First-principles data

A film, in (010) orientation, of gold silver antimonide Au2Ag6Sb (slab thickness of about 13 Å, indexed in the ordered cell, Ag atoms nearest the surface replaced with Hg) was studied in HSE06, where its theoretical band-gap energy equals 0.0 eV.
the barium mercury sulfide Ba2HgS5 (Pnma, #62) (cell and ions relaxed in r2SCAN+rVV10) was studied in G0W0@r²SCAN, where its theoretical band-gap energy equals 3.3 eV.
Within HSE06, MgCdSi2P4 (I-4, #82) (ε_biax = +1.2% in the (001) plane) is found to have a theoretical band-gap energy of 2.0 eV.
Within HSE06, the francium vanadium telluride FrVTe2 (C2/c, #15) is found to have a theoretical band-gap energy of 0.6 eV.
Within HSE06, Rb4Br3F (P2/c, #13) is found to have a theoretical band-gap energy of 5.4 eV.
CrPSeS3 (C2/m) was studied in HSE06, where its theoretical band-gap energy equals 2.3 eV.
The (100) face of silver cadmium aluminum sulfide AgCd2AlS4 (I-42m, #121) (film thickness 14.3 Å) was studied in HSE06, where its theoretical band-gap energy equals 2.2 eV.
MnPd2In (Fm-3m) (+3% biaxial strain in the (001) plane, other dimensions held) was studied in HSE06, where its theoretical band-gap energy equals 0.0 eV.
Within HSE06, the cesium niobium nitride CsNbN2 (Fd-3m, #227) is found to have a theoretical band-gap energy of 2.6 eV.
RbGdCuSe3 (Cmcm) was studied in HSE06, where its theoretical band-gap energy equals 0.0 eV.
Within r2SCAN, intermetallic SrZnSn3 (I4mm, #107) is found to have a theoretical band-gap energy of 0.0 eV.
the barium lanthanum tantalum oxide Ba2LaTaO6 (C2/m, #12) was studied in HSE06, where its theoretical band-gap energy equals 5.1 eV.
CsNbOBr4 (C2, #5) was studied in HSE06, where its theoretical band-gap energy equals 2.9 eV.
B19 TiPd (+0.5% axial strain in the [001] direction) was studied in HSE06, where its theoretical band-gap energy equals 0.0 eV.
Within HSE06, the (010) surface of MgSc5Se6 (C2/m) (5.7 Å film) is found to have a theoretical band-gap energy of 0.0 eV.
Within HSE06, HfTiInN (P-3m1) is found to have a theoretical band-gap energy of 0.0 eV.
intermetallic Sc3Ir2Zn (P4/mmm, #123) was studied in HSE12, where its theoretical band-gap energy equals 0.0 eV.
Within HSE06, the cesium actinium selenide CsAcSe2 (P63/mmc, #194) (ε_biax = +1.6% in the (11-20) plane) is found to have a theoretical band-gap energy of 3.3 eV.
Within HSE06, the cadmium aluminum bismuth sulfide CdAlBiS (R3m, #160) is found to have a theoretical band-gap energy of 0.2 eV.
ZrWGeS6 (P3m1, #156) was studied in LDA, where its theoretical band-gap energy equals 0.0 eV.
Cu2HgTiSSe3 (Cm, #8) was studied in HSE06, where its theoretical band-gap energy equals 1.0 eV.
Within LDA, BaSrCl2Br2 (P4mm, #99) is found to have a theoretical band-gap energy of 3.9 eV.
the lithium silver niobium sulfide Li2AgNbS4 (Pmn21, #31) was studied in HSE06, where its theoretical band-gap energy equals 2.8 eV.
Within HSE06, the cesium sodium magnesium arsenide CsNaMg2As2 (P4mm, #99) is found to have a theoretical band-gap energy of 1.4 eV.
Experimentally, NiP2 (C2/c) has an optical gap of 0.73 eV (298 K). Within r2SCAN, the nickel phosphide NiP2 (Pnnm, #58) is found to have a theoretical band-gap energy of 0.0 eV.
the potassium silver fluoride KAg3F6 (Cmmm, #65) was studied in HSE06, where its theoretical band-gap energy equals 0.0 eV.
Nb7Si8O28(AsO4) (Fmm2, #42) was studied in HSE06, where its theoretical band-gap energy equals 0.4 eV.
Ba2Ca(PO4)2 (C2/m) was studied in HSE06, where its theoretical band-gap energy equals 5.5 eV.
intermetallic CdPd5Zn2 (P4/mmm, #123) was studied in r2SCAN, where its theoretical band-gap energy equals 0.0 eV.
In the lab, Er2Ti2O5S2 (I4/mmm) shows a band gap of 1.94 eV. Er2Ti2O5S2 (I4/mmm) was studied in HSE06 (remark: 4f levels left out), where its theoretical band-gap energy equals 1.8 eV.
Within r2SCAN, the cesium strontium uranium oxide Cs4SrU3O12 (Im-3m, #229) is found to have a theoretical band-gap energy of 2.1 eV.
In experiments on SnO2 (Pbcn), the band gap is 3.74 eV (film, optical transmission). α-PbO2-type SnO2 (Pbcn, #60) was studied in DSH, where its theoretical band-gap energy equals 4.0 eV.